Within AM05, trigonal CaRhO₆Br in No. 149 is found to have a lowest zone-centre optic mode frequency (negative when imaginary) of 172.8 cm⁻¹.

Within r2SCAN+rVV10 with HSE06 band edges, orthorhombic PdS₂ (001) on top of t-ZrO₂ (001) is found to have a ΔEv (PdS₂ relative to ZrO₂) of 3.27 eV and a ΔEc (PdS₂ relative to ZrO₂) of -1.52 eV.

Within r2SCAN, hexagonal LuAgPb in No. 189 is found to have an imaginary part of the interband dielectric function at 0.5 eV of 23, an imaginary part of the interband dielectric function at 0.75 eV of 19, an imaginary part of the interband dielectric function at 1 eV of 21, an imaginary part of the interband dielectric function at 1.25 eV of 27, an imaginary part of the interband dielectric function at 1.5 eV of 28 and an imaginary part of the interband dielectric function at 2 eV of 22.

Within r2SCAN, monoclinic Li₉SrCd₃ in No. 12 is found to have a magnetization of 0.001 T and a spin polarisation at the Fermi level of -27 %.

tetragonal NaCuAl₂Se₄ in No. 121 was studied in r2SCAN, where its calculated bandgap equals 1.55 eV.

Within r2SCAN, MgRhIrS4 in Imma is found to have a K0 of 112 GPa.

monoclinic ordered SrTe₀.₇₅S₀.₂₅ in No. 13 was studied in r2SCAN + SOC, where its spin splitting of the valence band equals 0.00 meV, its k-linear spin-splitting coefficient of the valence band equals 0.00 eV Å, its conduction band spin-splitting energy equals 0.00 meV and its conduction band spin splitting parameter αc equals 0.00 eV Å.

Vac_O⁰ in tetragonal Ba₃TiO₅ in No. 140 (4c site (0, 0, 0), under O-rich conditions) was studied in r2SCAN, where its E_form equals 6.17 eV.

tetragonal BeZnS₂ in No. 115 ((001) in-plane biaxial strain of -3%) was studied in PBEsol, where its strain energy per atom equals 13.05 meV atom⁻¹ and its average in-plane stress (tensile positive) equals -4.136 GPa.

rhombohedral Li₂MnSn₂Ta₄S₉ in No. 160 was studied in r2SCAN+rVV10, where its stabilisation energy of spiral magnetic order with respect to the lowest-energy collinear order equals 38.1 meV per magnetic atom, its spin-spiral twist rate q equals 358 ° per nm, its modulation period of the spiral spin structure equals 10 angstrom and its spin-spiral turn angle between the closest neighbors that turn, measured from collinear alignment equals 60 degrees.

In experiments on ZrO (Fm-3m), the volume is 12.33 Å³/atom (diffraction). hexagonal ZrO was studied in HSE06, where its volume equals 12.7 A^3/atom.

the Ge₀.₉₀₆₂₅Si₀.₀₉₃₇₅/Al₀.₆₈₇₅Ga₀.₃₁₂₅As₀.₉₃₇₅Sb₀.₀₆₂₅ interface, pseudomorphic on Ge(110) was studied in HSE06 + SOC (remark: this method failed a lab check: barrier for electrons), where its ΔEc (Al0.6875Ga0.3125As0.9375Sb0.0625 relative to Ge0.90625Si0.09375) equals 0.160 eV.

Within r2SCAN+U+rVV10, monoclinic NaTiBr₄ in No. 10 is found to have a Ti quadrupolar coupling magnitude of 29.9 MHz and a highest-frequency Ti NQR line of 6.40 MHz.

Within r2SCAN, triclinic Cu₁₃Si₂ in No. 2 is found to have a D(EF) of 0.27 per eV per atom.

Within r2SCAN, Ni2PdPt in P4/mmm is found to have a magnetization of 0.56 T and a spin polarisation at the Fermi level of -71 %.

cubic Ti₆Ga₂O in No. 225 was studied in r2SCAN, where its single-axis rms displacement u_rms (Ti, 298 K) equals 0.073 angstrom, its single-axis rms displacement u_rms (Ga, 298 K) equals 0.072 angstrom and its single-axis rms displacement u_rms (O, 298 K) equals 0.074 angstrom.

Within PBEsol, Vac_Zn⁰ (site 1 of 3) in rhombohedral Hg₂Zn₃S₃Se₂ in No. 160 (40-atom supercell, referenced to the pure elements) (remark: doubtful) is found to have an E_form of 2.21 eV.

rhombohedral VMoS₂Te₂ in No. 160 (lattice parameters set to WMoS₂Te₂ values) was studied in rev-vdW-DF2, where its DOS near EF (about ±0.2 eV) equals 0.316 states/eV per atom, its spin polarization near EF equals -62.61 % and its largest on-site spin moment equals 0.671 μB.

orthorhombic NbRhP₂ in No. 62 was studied in r2SCAN, where its abs. cross section per particle volume (small sphere in water, 400–700 nm) equals 11 μm²/μm³ and its abs. cross section per particle volume (small sphere in water, 700–1350 nm) equals 5.8 μm²/μm³.

The (Sr_Zr + Sr_Zr) complex in monoclinic ZrO₂ was studied in PBE0 (remark: the host may rearrange around Sr_Zr–Sr_Zr(-2); the host may rearrange around Sr_Zr(0)), where its complex binding energy for (Sr_Zr-Sr_Zr)²⁻ formed from Sr_Zr²⁻ + Sr_Zr⁰ (positive means attraction) equals 1.06 eV.

monoclinic Ca₁₀VO₄(PO₄)₅F₂ in No. 6 was studied in r2SCAN shifted to the HSE06 gap, where its long-wavelength limit of the optical refractive index n∞ equals 1.69, its high-frequency dielectric constant ε∞ equals 2.85, its refractive index n (λ = 589 nm) equals 1.70, its static electronic birefringence equals 0.005, its optical birefringence at 589 nm equals 0.005 and its Abbe number Vd equals 58.

Cr(110) on ZnGa2O4(001) (spinel structure) was studied in r2SCAN+rVV10, where its film–substrate separation equals 1.27 angstrom.

Nᵢ in orthorhombic Ca₄(CN₂)N₂ in No. 62 was studied in DD-RSH-CAM, where its (2+/+) level relative to the valence band maximum equals 0.44 eV, its (2+/+) level's depth below the conduction band minimum equals 2.99 eV, its (+/0) level relative to the valence band maximum equals 1.72 eV, its (+/0) level's depth below the conduction band minimum equals 1.70 eV, its (0/-) level relative to the valence band maximum equals 2.52 eV and its (0/-) level's depth below the conduction band minimum equals 0.90 eV.

hexagonal YCdSi in No. 189 was studied in HSE06, where its DOS near EF (about ±0.2 eV) equals 0.639 states/eV per atom.

Within r2SCAN with HSE06 band edges, S_O in CrVO4-type InPO₄ in No. 63 (Wyckoff site 8g, x = 0.24, y = 0.47, z = 0.25) is found to have a 300 K emission peak width (FWHM) for capture of a CBM electron by the +1 charge state of 0.66 eV.

Within r2SCAN, trigonal Cm₂O₂(CN₂) in No. 164 is found to have a principal EFG component Vzz at the N site of 1.37 ×10²¹ V/m², a nitrogen electric field gradient (EFG) asymmetry parameter of 0.00, a N quadrupolar coupling magnitude of 0.676 MHz and a highest-frequency N NQR line of 0.508 MHz.

orthorhombic LaYMg in No. 63 was studied in r2SCAN, where its CIELAB lightness equals 83, its CIELAB red-green coordinate a* equals 1, its colour coordinate b* equals -1 and its CIE 1976 a,b chroma equals 1.

Within r2SCAN, YPt2Al in Pnma is found to have a principal EFG component Vzz at the Y site of -4.35 ×10²¹ V/m², an yttrium electric field gradient (EFG) asymmetry parameter of 0.18, a principal EFG component Vzz at the Al site of 1.97 ×10²¹ V/m², an aluminum electric field gradient (EFG) asymmetry parameter of 0.08, an Al quadrupolar coupling magnitude of 6.99 MHz and a highest-frequency Al NQR line of 2.10 MHz.

orthorhombic Rb₂MoO₂F₄ in No. 36 was studied in HSE06, where its calculated bandgap equals 5.26 eV.

Within r2SCAN + SOC, conduction electrons in rhombohedral MgHfN₂ in No. 166 is found to have a thermoelectric power at 900 K and a carrier density of 1e+18 cm⁻³ of -636 μV/K, a thermoelectric power at 900 K and a carrier density of 1e+19 cm⁻³ of -438 μV/K, a thermoelectric power at 900 K and a carrier density of 1e+20 cm⁻³ of -245 μV/K and a thermoelectric power at 900 K and a carrier density of 1e+21 cm⁻³ of -89 μV/K.

orthorhombic TmSnGe in No. 63 was studied in r2SCAN, where its G-modulus equals 46.5 GPa, its tensile modulus equals 115 GPa, its transverse contraction ratio equals 0.24, its density ρ equals 8.73 g/cm³, its B equals 71.6 GPa and its universal anisotropy equals 0.58.

Within r2SCAN+U+rVV10, CaAg2MnBr6 in R-3 is found to have a volume of 27.5 A^3/atom.